DFT results

compound & symmetry & system & theory & remark & result & experiment \\
\hline
HfSe$_{3}$ & P2$_{1}$/m & Vac$_{Se}$ center, Wyckoff position 2e (0.61, 0.25, 0.83), at the chemical potential limit most favorable to the defect & r²SCAN+rVV10 with HSE06 band edges & - & midgap formation energy 0.63 eV & - \\
Sc$_{2}$Se$_{3}$ & C2/m & Hf$_{Sc}$ center, 4g (0, 0.33, 0) & HSE06 & - & ε(+/0) − E$_{v}$ 1.39 eV; E$_{c}$ − ε(+/0) 0.01 eV & - \\
Na$_{2}$UPu$_{2}$S$_{6}$ & C2/m & - & HSE06 & - & theoretical band gap E$_{g}$ 2.24 eV & - \\
C20H8N2S4 & P21/c & - & HSE06+D3 & - & a 11.37 Å; b lattice parameter 5.023 Å; lattice constant c 18.14 Å; ρ$_{calc}$ 1.646 g/cm3; mean distance to the closest neighbouring atom 1.271 Å; interaxial angle β in the conventional cell 128.0 ° & a = 11.247, b = 5.014 Å (single crystal, 173.1 K, single-crystal X-ray diffraction, on the paper's own axes) \\
IrRhZnGa & F-43m & +3% biaxial strain in the (110) plane, other dimensions held & r²SCAN & without LO-TO splitting & ω$_{max}$(Γ) 202 cm-1 & - \\
tetragonal SrWO$_{4}$(101) with a hexagonal Zr(0001) overlayer & - & - & r²SCAN+rVV10 & this method failed a lab check: work of separation & work per unit area to separate the interface into two free surfaces 1.31 J m-2 & - \\
YPdZn4 & Cmcm & - & r²SCAN & - & mean atoms-in-molecules (AIM) charge on Y 1.66 e; mean atoms-in-molecules (AIM) charge on Pd -0.96 e; mean atoms-in-molecules (AIM) charge on Zn -0.18 e & - \\
Sr$_{5}$Pt$_{2}$Zn$_{5}$ & Cmcm & - & r²SCAN & - & bulk modulus 42 GPa & - \\
C$_{7}$H$_{7}$NO$_{5}$U & P-1 & (001) slab, terminated by 2 H, with H beneath & r²SCAN+rVV10 & - & surface energy 0.11 J m-2 & - \\
ScMg3Pd2 & Pmc21 & - & r²SCAN & - & interband ε$_{2}$ at 3 eV 7.7; interband ε$_{2}$ at 5 eV 4.6 & - \\
K$_{3}$PbIn$_{3}$I$_{8}$ & R-3m & - & r²SCAN+rVV10 & - & electric field gradient (EFG) V$_{zz}$ at indium nuclei 0.87 ×10²¹ V/m²; EFG asymmetry parameter η at the In site 0.75; absolute value of eQV_zz/h at the indium nucleus 16.3 MHz; highest-frequency In NQR line 2.59 MHz & - \\
NaAg$_{2}$InCl$_{6}$ & R3 & ε$_{biax}$ = -1.5% in the (0001) plane & N12 & - & ε$_{∞}$ (isotropic average) 3.428; orientationally averaged refractive index in the long-wavelength limit 1.851 & - \\
zircon-type TaBO$_{4}$(110) with a cubic NdSe(100) overlayer & - & - & r²SCAN+rVV10 & this method failed a lab check: work of separation & work per unit area to separate the interface into two free surfaces 1.32 J m-2 & - \\
Y$_{2}$PdGeSi & C2/m & - & r²SCAN & - & Fermi-level density of states 0.37 per eV per atom & - \\
RhCuGa$_{2}$ & Cmme & - & r²SCAN & - & mean atomic volume 13.4 Å³/atom & - \\
AgCuGa2O4 & P-6m2 & (10-10) surface, ending in AgO2 over 2 Ga, from the bulk band edges & HSE06 & - & E$_{vac}$ − E$_{VBM}$ 5.63 eV & - \\